First-principles data

γ-lead orthovanadate by HSE06 -> theoretical E_gap 4.31 eV
trigonal Mn3Cs2Br8 (space group P-3m1) by r2SCAN+U -> formation enthalpy -1.43 eV atom⁻¹
monoclinic TaLi5O5 (space group C2/m) by r²SCAN -> theoretical E_gap 4.33 eV
monoclinic SrCa2O6 (space group C2) by HSE06 -> theoretical E_gap 5.24 eV
orthorhombic In2NiSr (space group Cmcm) by r²SCAN -> magnetic moment 0.00 μB/atom
Pd2In3 (space group P-3m1) by PBEsol -> formation enthalpy -0.50 eV atom⁻¹ [expt.: formation enthalpy -285 kJ/mol (at 300 K, by direct drop calorimetry)]
tetragonal Be2BaN2 (space group I4/mcm) by r²SCAN -> m*_DOS,e 0.78 m_0, effective electron mass mn* in the direction of lowest mass 0.37 m_0, electron effective mass in the heaviest direction 0.56 m_0, energy separation to the next conduction band at the CBM 1.77 eV, density of states effective mass of holes mdh 8.45 m_0, hole effective mass in the lightest direction 1.51 m_0
hexagonal Pb2FeZr6 (space group P-62m) by r²SCAN -> formation enthalpy -0.24 eV atom⁻¹
rhombohedral Cs2MgC2O6 (space group R-3m) by HSE06+D3 -> formation enthalpy -1.98 eV atom⁻¹
cubic potassium tetrafluoroaurate (space group Pm-3m) by r²SCAN -> theoretical E_gap 3.18 eV
ThCr2Si2-type Rh2SrAs2 by r²SCAN -> magnetic moment 0.00 μB/atom
monoclinic VCo2O5 (space group Cc) by r²SCAN -> formation enthalpy -1.79 eV atom⁻¹